Computed values

Q: What does PBEsol give for germanium monotelluride (GeTe) (P63/mmc, no. 194)?
A: The single-crystal elastic constant C13 is 44.44 GPa, the single-crystal elastic constant C33 is 94.16 GPa, the single-crystal elastic constant C44 is 47.56 GPa, the Hill-averaged Poisson ratio is 0.280, the v_L (polycrystal) is 3.728 km/s and the isotropic aggregate V_S is 2.062 km/s.
As measured, GeTe (R3m) has a Poisson's ratio of 0.27 (resonant ultrasound spectroscopy at room temperature) and a longitudinal speed of sound of 2.98 km/s (polycrystal, 300 K, resonant ultrasound). As measured, GeTe (rhombohedral, R3m) has a transverse speed of sound of 1.959 km/s (ceramic, 300 K, ultrasonic flaw detector).

Q: What does r2SCAN+rVV10 give for GaNSr6 (C2/m, no. 12)?
A: The (ρλ)_max (worst transport axis) is 61.9 ×10⁻¹⁶ Ω m² and the charge-current spin polarization P_j is -9 %.

Q: What does r2SCAN with spin–orbit coupling give for Pd3V2S8 (P-3m1) (remark: The undoped crystal's own electrons and holes change the coefficient by 10 μV/K or more up to 10¹⁹ per cm³ at 900 K, and the second set's often at heavier doping and lower temperature too. Those values hang on the gap, and on giving electrons and holes the same relaxation time. r2SCAN usually makes a gap too narrow. HSE06 gives these bands a gap of 1.71 eV)?
A: The undoped Seebeck coefficient at 600 K is -321 μV K⁻¹ and the undoped Seebeck coefficient at 900 K is -227 μV K⁻¹.

Q: What does PET-MAD-S 1.6 (machine-learned potential) give for H6RhY (R-3m, no. 166)?
A: The single-crystal elastic constant C44 is 24.10 GPa, the Hill-averaged Poisson ratio is 0.283, the v_L (polycrystal) is 4.882 km/s, the isotropic aggregate V_S is 2.683 km/s and the Debye temperature Θ_D from the average sound velocity is 438.5 K.

Task: estimate the PET-MAD-S 1.6 (machine-learned potential) result for ordered In0.25Al0.75P0.5Sb0.25As0.25 (Amm2, no. 38) (under 6 GPa pressure) (remark: without LO-TO splitting).
Answer: top zone-centre optical mode 438 cm^-1

Task: estimate the MACE-MPA-0 (machine-learned potential) result for Be6Hg2Mg3Te12Zn (Cm, no. 8).
Answer: formation energy per atom -0.40 eV/atom

Task: estimate the HSE06 result for Sb8Se3 (R-3m, no. 166).
Answer: calculated band gap in the presence of spin-orbit coupling 0.00 eV

Task: estimate the r2SCAN result for CSc8Se3Te3 (R-3m, no. 166).
Answer: partial DOS of Sc 3d states at E_F per eV and Sc atom 0.86, partial DOS of C 2p states at E_F per eV and C atom 0.015, partial DOS of Te 5s states at E_F per eV and Te atom 0.005, partial DOS of Te 5p states at E_F per eV and Te atom 0.046 and partial DOS of Se 4p states at E_F per eV and Se atom 0.036

Task: estimate the r2SCAN+U result for ZnNi2IrO6 (R3).
Answer: mean force-constant self-term for Zn 137 N/m, mean force-constant self-term for Ni 219 N/m, mean force-constant self-term for Ir 691 N/m and mean force-constant self-term for O 214 N/m

Task: estimate the r2SCAN result for Cl3F6Na2 (C2/c, no. 15).
Answer: net magnetic moment μ 0.09 Bohr magnetons per atom

Q: What does r2SCAN+rVV10 give for AlAs3Mn3 (P42/mnm, no. 136)?
A: The V/N is 20.7 A^3/atom.

Task: estimate the r2SCAN result for Mg2Co3Si (P63/mmc).
Answer: formation energy per atom -0.20 eV/atom

Q: What does r2SCAN with spin–orbit coupling give for pyrite-type OsS2 (Pa-3) (remark: The undoped crystal's own electrons and holes change the coefficient by 10 μV/K or more up to 10²⁰ per cm³ at 300 K, up to 10²¹ at 600 K and up to 10²¹ at 900 K, and the second set's often at heavier doping and lower temperature too. Those values, of which some even have their sign reversed, hang on the gap, and on giving electrons and holes the same relaxation time. r2SCAN usually makes a gap too narrow. HSE06 gives these bands a gap of 0.67 eV)?
A: The undoped Seebeck coefficient at room temperature is -95 μV K⁻¹, the undoped Seebeck coefficient at 600 K is -87 μV K⁻¹ and the undoped Seebeck coefficient at 900 K is -85 μV K⁻¹.

Q: What does r2SCAN+rVV10 give for the 121Sb Mössbauer spectrum of CrSbBr6 (C2)?
A: The Sb Mössbauer isomer shift with respect to InSb is -9.74 mm/s, the signed quadrupole coupling constant (QCC) of Sb is -0.48 mm/s, the EFG V_zz (Sb) is 1.09 ×10²¹ V/m² and the quadrupole asymmetry parameter for antimony is 0.46.

Q: What does r2SCAN give for BCaRh2Zn2 (P4/mmm, no. 123)?
A: The Im ε_inter at ħω = 3 eV is 12 and the Im ε_inter at ħω = 5 eV is 4.4.

Q: What does HSE06, on the structure from r2SCAN+U give for CaCrO7P2 (Cc, no. 9)?
A: The optical dielectric constant ε_∞ calculated with HSE06 is 2.77.

Q: What does r2SCAN+rVV10 shifted to the HSE06 gap give for C13H18BrNO2S (P-1, no. 2)?
A: The optical absorption edge at 1 μm⁻¹ (direct transitions only) is 5.05 eV, the calculated excess of the optical onset over the energy gap is 0.06 eV, the optical absorption edge at 10 μm⁻¹ (direct transitions only) is 5.05 eV, the α at 589 nm (direct transitions only) is 0.00 per μm and the η_max of an ideal 0.5 μm thick solar cell (direct transitions only) is 0.0 %.

Q: What does PBEsol give for B31 nickel monosilicide?
A: The density is 6.11 g/cm^3, the E_compound − E_competing phases is -41 meV atom⁻¹ and the density of states at the Fermi level is 0.25 per eV per atom.
In the lab, it shows a density of 5.86 g/cm³ (B31 (MnP type)).

Q: What does r2SCAN+rVV10 give for Ag3CrSe4 (P-43m, no. 215)?
A: The B_0 is 22 GPa.

Q: What does r2SCAN with HSE06's shift give for amorphous SbTe (atomic ratio Sb:Te = 38:62) (remark: a learned potential made the glass; this method failed a lab check: Tauc gap, between like materials)?
A: The calculated optical band gap (Tauc) is 0.630 eV.

Task: estimate the HSE06 result for K2HgMnCl6 (P-1).
Answer: calculated band gap 2.37 eV

Task: estimate the r2SCAN+U shifted to the HSE06 gap result for Li2Co(SO4)2 (P21/c).
Answer: long-wavelength index of refraction 1.60, high-frequency dielectric constant 2.56, refractive index n (λ = 589 nm) 1.61, birefringence in the long-wavelength limit 0.008, birefringence Δn at 589 nm 0.009 and Abbe coefficient 69

Task: estimate the r2SCAN result for Ni3Sc2Sr (P4/mmm, no. 123).
Answer: (ρλ)_max (worst transport axis) 13.7 ×10⁻¹⁶ Ω m²

Q: What does r2SCAN give for Ni2Pt5Ta (Pbam, no. 55)?
A: The net magnetic moment μ is 0.00 Bohr magnetons per atom.

Q: What does r2SCAN give for Be2Ru (P63/mmc, no. 194)?
A: The interstitial electron count per f.u. is 1.34.

Task: estimate the r2SCAN result for BeS4Zn3 (P-43m, no. 215).
Answer: peak center of the strongest Raman line 131 cm^-1, Raman peak area percent (strongest line) 44, differential Raman cross section per unit volume of the strongest line 110 ×10⁻⁹ per cm per sr, Raman efficiency summed over all modes 240 ×10⁻⁹ per cm per sr and average electronic permittivity ε_el 5.32

Q: What does r2SCAN give for La2CoGa4Sn2 (I4/mmm)?
A: The EFG V_zz (La) is -1.68 ×10²¹ V/m², the quadrupole asymmetry parameter for lanthanum is 0.08, the La quadrupolar coupling constant C_Q (absolute value) is 8.39 MHz, the highest La NQR frequency is 1.80 MHz, the EFG V_zz (Co) is 0.59 ×10²¹ V/m² and the quadrupole asymmetry parameter for cobalt is 0.12.

Q: What does HSE06 give for AgBiCl6Mn (P-31c, no. 163)?
A: The calculated band gap is 4.03 eV.

Q: What does PBEsol give for As on the Se site (site 5 of 5) in Cd3Mg3Se5Te (P3m1, no. 156) (site fraction 1/20)?
A: The substitution energy is 2.77 eV.

Q: What does r2SCAN give for Ca2ScNbO6 (P21/c)?
A: The density is 4.28 g/cm^3, the E_compound − E_competing phases is -25 meV atom⁻¹ and the energy of cohesion is 6.59 eV/atom.

Task: estimate the r2SCAN result for NiPdV2 (P4/mmm, no. 123).
Answer: mean ε2 over 800–2500 nm (interband only, no Drude term) 43

Task: estimate the HSE06 with spin–orbit coupling result for valence-band holes in AsBO5Pb (P31, no. 144).
Answer: (S²σ/τ)_max at room temperature 11 ×10¹⁰ W/(m K² s), (S²σ/τ)_max at T = 600 K 17 ×10¹⁰ W/(m K² s) and (S²σ/τ)_max at T = 900 K 21 ×10¹⁰ W/(m K² s)